{"formula": "C14H8Cu2N14", "sg": "P21/c, #14", "xc": "r²SCAN+rVV10", "number of electrons in occupied 1s states per H atom": 0.6, "normalized first moment of the occupied H 1s projected density of states about the VBM [eV]": -5.25}
{"formula": "ordered Mo0.5W0.5SeTe", "sg": "P3m1, #156", "xc": "rVV10", "cell volume per atom [Å^3/atom]": 24}
{"formula": "BaNi9As5", "sg": "P63/mmc", "xc": "r²SCAN", "G-modulus [GPa]": 59.9, "E [GPa]": 158, "Poisson's ratio": 0.32, "calculated density [g/cm³]": 7.93, "bulk modulus under hydrostatic loading [GPa]": 146, "universal anisotropy index (5G_V/G_R + K_V/K_R − 6)": 0.05}
{"formula": "Li3NbO3", "sg": "Pm, #6", "xc": "r²SCAN", "cell volume per atom [Å^3/atom]": 9}
{"formula": "Zn3In", "sg": "R-3m", "xc": "GGA-PBEsol", "basal-plane ρλ [10⁻¹⁶ Ω m²]": 6.688, "ρλ along the c-axis [10⁻¹⁶ Ω m²]": 9.417}
{"formula": "Ca3Sb2Te2S4", "sg": "R-3m", "xc": "r²SCAN+rVV10", "in-plane (ab) electron effective mass [m0]": 0.20, "electron effective mass along the c axis [m0]": 4.5}
{"formula": "ZrV6P4", "sg": "P-6m2, #187", "xc": "r²SCAN", "unscreened Drude ħω_p [eV]": 2.06, "unscreened plasma energy (minimum over polarisation directions) [eV]": 1.83, "lowest plasmon frequency [eV]": 20.87, "solar absorptance α_s (opaque) [%]": 42, "daylight transmission at 10 nm thickness [%]": 20, "hyperbolic bandwidth [eV]": 0.00}
{"formula": "CaCu5-type YCu5", "xc": "r²SCAN", "Drude plasma energy [eV]": 6.1, "Fermi-surface rms of the electron group velocity [×10⁶ m/s]": 0.71, "ħω_ln [meV]": 14, "Allen–Dynes root-mean-square phonon frequency ω_2 [meV]": 17, "Eliashberg function moment 2∫ω α²F(ω) dω [meV²]": 68, "phonon energy at which the cumulative electron-phonon coupling λ(ω) reaches half its total [meV]": 14}
{"formula": "Hg2SO4", "sg": "P2/c", "xc": "r²SCAN+rVV10", "cell volume per atom [Å^3/atom]": 16, "observed": "volume 16.59 Å³/atom (295 K, diffraction)"}
{"formula": "CaSb3", "sg": "P-1", "xc": "r²SCAN+rVV10", "bulk modulus K [GPa]": 37}
{"formula": "Ag(110) contact on GaAs(110) with As replaced by Te at the interface", "case": "incorporated dose: 2.2x10^14 at/cm2", "xc": "r²SCAN", "remark": "a lone dopant may differ; an idealized interface; this method failed its lab check on Si and Ge", "n-SBH shift relative to the undoped interface [eV]": 0.00}
{"formula": "Zr–O glass (33.3 at.% Zr and 66.7 at.% O)", "case": "point defect Ni(i), arithmetic mean over sites", "xc": "HSE", "remark": "this method missed its lab check; a learned potential made the glass", "vertical charge transition level above the VBM, charge 0 to +1 [eV]": 2.81, "vertical charge transition level below the CBM, charge 0 to +1 [eV]": 2.40}
{"formula": "BaMg2Bi2", "sg": "P-3m1, #164", "xc": "r²SCAN+rVV10", "number of electrons in occupied 5p states per Ba atom": 6.0, "normalized first moment of the occupied Ba 5p projected density of states about the VBM [eV]": -13.69, "number of electrons in occupied 6s states per Bi atom": 1.8, "normalized first moment of the occupied Bi 6s projected density of states about the VBM [eV]": -10.29, "number of electrons in occupied 6p states per Bi atom": 4.9, "normalized first moment of the occupied Bi 6p projected density of states about the VBM [eV]": -1.76}
{"formula": "MgV4O10", "sg": "P-1", "xc": "r²SCAN+U", "maximum local moment m_max [Bohr magnetons]": 0.67, "net magnetization [T]": 0.00, "energy change from FM to the most stable non-FM ordering [meV per magnetic atom]": -5}
{"formula": "SrTaON2", "sg": "C2/m, #12", "xc": "r²SCAN shifted to the HSE06 gap", "zero-frequency electronic refractive index": 2.37, "high-frequency dielectric constant ε_∞": 5.60, "RI at 589 nm": 2.54, "static electronic birefringence": 0.639, "optical anisotropy Δn (589 nm)": 0.872, "Abbe no.": 9.3}
{"formula": "gamma-Sr2GeSe4", "case": "hole transport", "xc": "HSE06 with spin–orbit coupling", "thermopower S with 1e+18 carriers/cm³ at 600 K [μV K⁻¹]": 682, "thermopower S with 1e+19 carriers/cm³ at 600 K [μV K⁻¹]": 484, "thermopower S with 1e+20 carriers/cm³ at 600 K [μV K⁻¹]": 292, "thermopower S with 1e+21 carriers/cm³ at 600 K [μV K⁻¹]": 117}